Crystal  Space group  Theory  Result  lab value
hexagonal zinc telluride  P63mc  r2SCAN  no 2.788; refractive index for light polarized along the c axis 2.793  ZnTe (F-43m): refractive index 2.76 (at 1240 nm, 298 K); ZnTe (zincblende, F-43m): refractive index 2.8 (at 1030 nm)
orthorhombic K3Na4Si3(BF4)F18  Imm2  r2SCAN  refractive index for light polarized along the a axis 1.349; n (E ∥ b) 1.350; refractive index for light polarized along the c axis 1.347  -
monoclinic CuAsO2  C2  r2SCAN  n (E ∥ b) 2.047; refractive index with the optical electric field at polar angle 36° from the z-axis and azimuthal angle 180° from the x-axis 2.206; refractive index with the optical electric field at polar angle 54° from the z-axis and azimuthal angle 0° from the x-axis 2.247  -
rhombohedral gallium(II) sulfide  R3m  r2SCAN  no 2.531; refractive index for light polarized along the c axis 2.214  GaS (P63/mmc): refractive index 2.715 (at 633 nm); GaS (beta, hexagonal layered, P63/mmc): refractive index 2.79 (single crystal, at 570 nm, in the basal plane, 300 K, optical transmission and reflection)